Calculations on Au<sub>4</sub>ScZn<sub>3</sub> (P4/mmm) with r²SCAN yield an unscreened free-carrier plasma energy ħω_p of 6.81 eV, a smallest principal Drude plasma energy ħω_p of 6.64 eV, an energy of the lowest-lying plasmon of 11.70 eV, a Q<sub>LSP</sub> (−ε′/ε″) at 633 nm of 0.70, a fraction of incident sunlight absorbed by an opaque specimen of 27 % and a T<sub>vis</sub> of a 10 nm film of 28 %.

With r2SCAN+rVV10, we obtain for STa<sub>2</sub> (P4/nmm) an unscreened free-carrier plasma energy ħω_p of 3.55 eV, a smallest principal Drude plasma energy ħω_p of 2.64 eV, an energy of the lowest-lying plasmon of 22.86 eV, a Q<sub>LSP</sub> (−ε′/ε″) at 633 nm of 0.24, a fraction of incident sunlight absorbed by an opaque specimen of 42 % and a T<sub>vis</sub> of a 10 nm film of 29 %.

With r²SCAN, we obtain for La<sub>2</sub>Pd<sub>5</sub>Si<sub>2</sub> (P4/mmm) an unscreened free-carrier plasma energy ħω_p of 3.72 eV, a smallest principal Drude plasma energy ħω_p of 3.28 eV, an energy of the lowest-lying plasmon of 12.72 eV, a Q<sub>LSP</sub> (−ε′/ε″) at 633 nm of 0.18, a fraction of incident sunlight absorbed by an opaque specimen of 44 % and a T<sub>vis</sub> of a 10 nm film of 24 %.

With r²SCAN, we obtain for In<sub>5</sub>Y<sub>6</sub>Zn (Cmmm) an unscreened free-carrier plasma energy ħω_p of 3.14 eV, a smallest principal Drude plasma energy ħω_p of 2.88 eV, an energy of the lowest-lying plasmon of 12.52 eV, a Q<sub>LSP</sub> (−ε′/ε″) at 633 nm of 0.14, a fraction of incident sunlight absorbed by an opaque specimen of 41 % and a T<sub>vis</sub> of a 10 nm film of 19 %.

Calculations on PdAl3 (P21/m) with r²SCAN yield an unscreened free-carrier plasma energy ħω_p of 5.44 eV, a smallest principal Drude plasma energy ħω_p of 4.29 eV, an energy of the lowest-lying plasmon of 17.35 eV, a Q<sub>LSP</sub> (−ε′/ε″) at 633 nm of 0.28, a fraction of incident sunlight absorbed by an opaque specimen of 31 % and a T<sub>vis</sub> of a 10 nm film of 15 %.

Calculations on CrMnS<sub>4</sub> (P2/m) with r2SCAN+rVV10 yield an unscreened free-carrier plasma energy ħω_p of 2.21 eV, a smallest principal Drude plasma energy ħω_p of 1.64 eV, an energy of the lowest-lying plasmon of 6.87 eV, a fraction of incident sunlight absorbed by an opaque specimen of 63 %, a T<sub>vis</sub> of a 10 nm film of 44 % and a spectral width of the hyperbolic regime of 0.00 eV.

With r²SCAN, we obtain for LaMg<sub>7</sub> (P-6m2) an unscreened free-carrier plasma energy ħω_p of 3.68 eV, a smallest principal Drude plasma energy ħω_p of 3.28 eV, an energy of the lowest-lying plasmon of 10.78 eV, a Q<sub>LSP</sub> (−ε′/ε″) at 633 nm of 1.2, a fraction of incident sunlight absorbed by an opaque specimen of 24 % and a T<sub>vis</sub> of a 10 nm film of 25 %.

Calculations on Hf<sub>3</sub>Zn<sub>2</sub> (P4/mmm) with r²SCAN yield an unscreened free-carrier plasma energy ħω_p of 2.76 eV, a smallest principal Drude plasma energy ħω_p of 1.26 eV, an energy of the lowest-lying plasmon of 16.28 eV, a fraction of incident sunlight absorbed by an opaque specimen of 44 %, a T<sub>vis</sub> of a 10 nm film of 20 % and a spectral width of the hyperbolic regime of 0.00 eV.

Calculations on In<sub>3</sub>La<sub>4</sub>Pd (P4/mmm) with r²SCAN yield an unscreened free-carrier plasma energy ħω_p of 3.56 eV, a smallest principal Drude plasma energy ħω_p of 3.07 eV, an energy of the lowest-lying plasmon of 11.18 eV, a Q<sub>LSP</sub> (−ε′/ε″) at 633 nm of 0.10, a fraction of incident sunlight absorbed by an opaque specimen of 41 % and a T<sub>vis</sub> of a 10 nm film of 23 %.

With r²SCAN, we obtain for BaInPt<sub>2</sub>Zn (I-4m2) an unscreened free-carrier plasma energy ħω_p of 5.19 eV, a smallest principal Drude plasma energy ħω_p of 4.92 eV, an energy of the lowest-lying plasmon of 11.26 eV, a Q<sub>LSP</sub> (−ε′/ε″) at 633 nm of 0.42, a fraction of incident sunlight absorbed by an opaque specimen of 40 % and a T<sub>vis</sub> of a 10 nm film of 38 %.

With r²SCAN, we obtain for AlCuSc<sub>2</sub> (Fm-3m) an unscreened free-carrier plasma energy ħω_p of 3.67 eV, an energy of the lowest-lying plasmon of 13.76 eV, a fraction of incident sunlight absorbed by an opaque specimen of 49 %, a T<sub>vis</sub> of a 10 nm film of 31 % and an average interband ε₂ between 800 and 2500 nm of 16.

With r²SCAN, we obtain for half-Heusler MgPdSb (F-43m) an unscreened free-carrier plasma energy ħω_p of 6.27 eV, an energy of the lowest-lying plasmon of 2.14 eV, a transparency window width above the plasmon energy of 0.32 eV, a Q<sub>LSP</sub> (−ε′/ε″) at 633 nm of 1.9, a fraction of incident sunlight absorbed by an opaque specimen of 36 % and a T<sub>vis</sub> of a 10 nm film of 86 %.

Calculations on PtSi (P6<sub>3</sub>/mmc) with r²SCAN yield an unscreened free-carrier plasma energy ħω_p of 7.57 eV, a smallest principal Drude plasma energy ħω_p of 6.51 eV, an energy of the lowest-lying plasmon of 19.02 eV, a Q<sub>LSP</sub> (−ε′/ε″) at 633 nm of 0.29, a fraction of incident sunlight absorbed by an opaque specimen of 33 % and a T<sub>vis</sub> of a 10 nm film of 32 %. Experimentally, PtSi (Pnma) has a plasma energy of 3.69 eV (film, IR ellipsometry).

With r²SCAN, we obtain for CoNNi<sub>2</sub>Zn (P4/mmm) an unscreened free-carrier plasma energy ħω_p of 3.10 eV, a smallest principal Drude plasma energy ħω_p of 2.95 eV, an energy of the lowest-lying plasmon of 11.79 eV, a fraction of incident sunlight absorbed by an opaque specimen of 52 %, a T<sub>vis</sub> of a 10 nm film of 37 % and a spectral width of the hyperbolic regime of 0.00 eV.

Calculations on AgOSc<sub>3</sub> (Pm-3m) with r²SCAN yield an unscreened free-carrier plasma energy ħω_p of 1.79 eV, an energy of the lowest-lying plasmon of 7.33 eV, a fraction of incident sunlight absorbed by an opaque specimen of 51 %, a T<sub>vis</sub> of a 10 nm film of 25 % and an average interband ε₂ between 800 and 2500 nm of 23.

With r²SCAN, we obtain for MnRhAl2 (P4/mmm) an unscreened free-carrier plasma energy ħω_p of 3.92 eV, an energy of the lowest-lying plasmon of 19.20 eV, a Q<sub>LSP</sub> (−ε′/ε″) at 633 nm of 0.13, a fraction of incident sunlight absorbed by an opaque specimen of 41 %, a T<sub>vis</sub> of a 10 nm film of 27 % and an average interband ε₂ between 800 and 2500 nm of 41.

Calculations on Ni<sub>3</sub>Sn<sub>4</sub> (R-3m) with r²SCAN yield an unscreened free-carrier plasma energy ħω_p of 6.18 eV, a smallest principal Drude plasma energy ħω_p of 4.55 eV, an energy of the lowest-lying plasmon of 15.18 eV, a fraction of incident sunlight absorbed by an opaque specimen of 38 %, a T<sub>vis</sub> of a 10 nm film of 20 % and a spectral width of the hyperbolic regime of 0.00 eV.

Calculations on Ca2AgAl3 (P63/mmc) with r²SCAN yield an unscreened free-carrier plasma energy ħω_p of 3.53 eV, a smallest principal Drude plasma energy ħω_p of 3.01 eV, an energy of the lowest-lying plasmon of 12.58 eV, a Q<sub>LSP</sub> (−ε′/ε″) at 633 nm of 0.11, a fraction of incident sunlight absorbed by an opaque specimen of 36 % and a T<sub>vis</sub> of a 10 nm film of 24 %.

With r²SCAN, we obtain for AlHfZn (P-6m2) an unscreened free-carrier plasma energy ħω_p of 4.29 eV, a smallest principal Drude plasma energy ħω_p of 3.20 eV, an energy of the lowest-lying plasmon of 16.38 eV, a fraction of incident sunlight absorbed by an opaque specimen of 48 %, a T<sub>vis</sub> of a 10 nm film of 26 % and a spectral width of the hyperbolic regime of 0.00 eV.

Calculations on Cd<sub>5</sub>Li<sub>2</sub>O<sub>5</sub> (C2/m) with r²SCAN yield an unscreened free-carrier plasma energy ħω_p of 1.52 eV, a smallest principal Drude plasma energy ħω_p of 1.06 eV, an interband absorption onset energy of 0.33 eV, a fraction of incident sunlight absorbed by an opaque specimen of 76 %, a T<sub>vis</sub> of a 10 nm film of 70 % and a spectral width of the hyperbolic regime of 0.00 eV.

Calculations on Ca2MgAu2Al3 (Cm) with r²SCAN yield an unscreened free-carrier plasma energy ħω_p of 4.39 eV, a smallest principal Drude plasma energy ħω_p of 3.97 eV, an energy of the lowest-lying plasmon of 12.54 eV, a fraction of incident sunlight absorbed by an opaque specimen of 40 %, a T<sub>vis</sub> of a 10 nm film of 23 % and a spectral width of the hyperbolic regime of 0.00 eV.

Calculations on LaS<sub>4</sub>Sr<sub>2</sub>Y (P2/m) with r2SCAN+rVV10 yield an unscreened free-carrier plasma energy ħω_p of 4.18 eV, a smallest principal Drude plasma energy ħω_p of 3.66 eV, an energy of the lowest-lying plasmon of 2.07 eV, a transparency window width above the plasmon energy of 1.77 eV, a fraction of incident sunlight absorbed by an opaque specimen of 53 % and a T<sub>vis</sub> of a 10 nm film of 85 %.

Calculations on PtRhSi<sub>4</sub>Y<sub>2</sub> (Amm2) with r²SCAN yield an unscreened free-carrier plasma energy ħω_p of 5.04 eV, a smallest principal Drude plasma energy ħω_p of 3.00 eV, an energy of the lowest-lying plasmon of 17.17 eV, a fraction of incident sunlight absorbed by an opaque specimen of 42 %, a T<sub>vis</sub> of a 10 nm film of 30 % and a spectral width of the hyperbolic regime of 0.00 eV.

With r2SCAN+rVV10, we obtain for BiGa (Fm-3m) an unscreened free-carrier plasma energy ħω_p of 9.80 eV, an energy of the lowest-lying plasmon of 14.23 eV, a Q<sub>LSP</sub> (−ε′/ε″) at 633 nm of 2.4, a fraction of incident sunlight absorbed by an opaque specimen of 12 %, a T<sub>vis</sub> of a 10 nm film of 15 % and an average interband ε₂ between 800 and 2500 nm of 45.